Within DFT (r2SCAN), VAlO4 (C2/m, No. 12) (remark: doubtful) is found to have a hole effective mass mh* harmonically averaged over directions of 3.163 m_e.

Within DFT (r2SCAN), a MnTaGe(11-21) slab (P-62m, No. 189) (MnGe-terminated, with Ta beneath and, on the other side, terminated by 2 Ge, with 2 Ta beneath) is found to have an average surface energy of the two slab faces of 1.87 J/m² and an average of the principal surface stresses (mean of both faces, tension positive) of 2.1 N/m.

CeCs2Cl6 (P-3m1, No. 164) was studied in r²SCAN+rVV10, where its mass-specific isochoric heat capacity at 298 K equals 0.349 J/(g K).

Ir3Sr5O12 (P-62m, No. 189) was studied in DFT (r2SCAN) (remark: may be too low, without LO-TO splitting), where its maximum phonon frequency equals 652 cm^-1.

BaRhAl6 (P4/mmm) was studied in DFT (r2SCAN), where its Ba 5p orbital occupancy per atom equals 5.9, its centre of gravity of the occupied Ba 5p states with respect to the Fermi energy equals -13.14 eV, its Rh 4d orbital occupancy per atom equals 8.6, its centre of gravity of the occupied Rh 4d states with respect to the Fermi energy equals -2.73 eV, its Al 3p orbital occupancy per atom equals 2.2 and its centre of gravity of the occupied Al 3p states with respect to the Fermi energy equals -2.86 eV.

Within DFT (r2SCAN), Am4CmN5 (I4/m, No. 87) is found to have a volume of 15.7 Å^3/atom.

HfZrCoSi2 (C2/m) was studied in DFT (r2SCAN), where its elastic constant C44 equals 122 GPa, its elastic constant C55 equals 109 GPa, its elastic constant C66 equals 122 GPa, its elastic constant C15 equals -5.0 GPa, its elastic constant C25 equals 5.1 GPa and its elastic constant C35 equals 8.8 GPa.

Al9Y2Ca (R-3m, No. 166) was studied in DFT (r2SCAN), where its modulus of elasticity in shear equals 35.8 GPa, its modulus of elasticity in tension equals 93.0 GPa, its Poisson's ratio equals 0.30, its theoretical density equals 3.22 g/cm3, its bulk modulus of elasticity equals 76.5 GPa and its Ranganathan–Ostoja-Starzewski anisotropy index equals 1.1.

CrSeS (P3m1, No. 156) was studied in PBEsol+DMFT, where its maximum long-time d-shell magnetic moment in the paramagnetic phase equals 2.530 Bohr magnetons and its largest instantaneous d-shell moment m_inst equals 2.952 Bohr magnetons.

Within DFT (r2SCAN), Pd6CoSr2 (Fm-3m, No. 225) is found to have a modulus of elasticity in shear of 13 GPa and a modulus of elasticity in tension of 38 GPa.

Ti2HfSiO8 (Cmm2, No. 35) was studied in DFT (PBEsol), where its frequency of the lowest Γ-point optical mode (negative values denote imaginary frequencies) equals -151.4 cm^-1, its average ε∞ equals 6.127 and its long-wavelength refractive index n∞ averaged over polarisation directions equals 2.475.

Within r²SCAN+rVV10, IrPtTe6 (R-3, No. 148) is found to have an ε2^inter(0.5 eV) of 45, an ε2^inter(0.75 eV) of 35, an ε2^inter(1 eV) of 36, an ε2^inter(1.25 eV) of 34, an ε2^inter(1.5 eV) of 29 and an ε2^inter(2 eV) of 29.

Pd2Ca2Ge (Fdd2, No. 43) was studied in DFT (r2SCAN), where its elastic constant C44 equals 20.3 GPa, its elastic constant C55 equals 34.0 GPa and its elastic constant C66 equals 34.0 GPa.

TiGeS2Se2 (P-3m1, No. 164) was studied in r²SCAN+rVV10, where its C33 equals 37.24 GPa, its C44 equals 8.92 GPa and its VRH Poisson's ratio equals 0.251.

Within r²SCAN shifted to the HSE06 gap, Bi2W3O16Te2 (C2/c, No. 15) is found to have a direct absorption edge (α = 1 μm⁻¹) of 4.22 eV, a calculated absorption onset energy minus bandgap of 0.02 eV, a direct absorption edge (α = 10 μm⁻¹) of 4.37 eV, an α at 589 nm (direct transitions only) of 0.00 per μm and a maximum theoretical PV efficiency for a 0.5-micrometer-thick absorber (direct absorption only) of 0.0 %.

Within hybrid DFT (HSE06), BS (P-3c1) is found to have a calculated energy gap of 3.29 eV. Experiment gives BS (rhombohedral layered r-BS, R-3m) a band gap of 3.1 eV (powder, 300 K, UV-visible absorption spectroscopy).

Ni3Sr3Si7 (Amm2, No. 38) was studied in DFT (r2SCAN), where its theoretical density equals 4.57 g/cm3, its cohesive energy equals 4.49 eV per atom and its N(EF) equals 0.341 per eV per atom.

Within r²SCAN+rVV10 with HSE06 band edges, RbTbSe2 (0001) (R-3m) with a tungsten diselenide (0001) (P6_3/mmc) overlayer (remark: 4f levels left out) is found to have a valence band offset ΔEv (positive if lower in RbTbSe2) of -0.86 eV and a conduction band offset ΔEc (positive if lower in RbTbSe2) of -1.98 eV.

W5TiSb2 (P-4m2, No. 115) was studied in HSEsol, where its calculated energy gap equals 0.00 eV.

Within r²SCAN+rVV10, Ni2Ca3O5 (Immm, No. 71) is found to have an electronic density of states near the Fermi level (within about 0.2 eV) of 0.233 states/eV per atom and a largest local magnetic moment (spin contribution) of 0.000 Bohr magnetons.

Within r²SCAN+rVV10, Ca2Rh (I4/mmm) is found to have an average interband dielectric loss factor ε″ over the 800–2500 nm band of 20.

Mn4YS8 (R-3m, No. 166) was studied in DFT (r2SCAN), where its average QTAIM atomic volume of Y equals 14.6 Å³, its average QTAIM atomic volume of Mn equals 9.7 Å³ and its average QTAIM atomic volume of S equals 27.3 Å³.

Within GFN1-xTB (tight binding), 2H-WS2 (P63/mmc) (remark: doubtful: it relaxed to a cell whose proportions differ from the given one's by over 8%) is found to have a volume of 17.1 Å^3/atom. Experiment gives it a volume of 17.68 Å³/atom (diffraction).

Within hybrid DFT (HSE06), a Ni(Al) center in amorphous O62.5Al25Hf12.5 (remark: this method failed its lab check; a learned potential made the glass) is found to have a SD of the (+1/0) level above EV over sites of 0.31 eV, a SD of the (0/-1) level above EV over sites of 0.26 eV and a SD of the (-1/-2) level above EV over sites of 0.41 eV.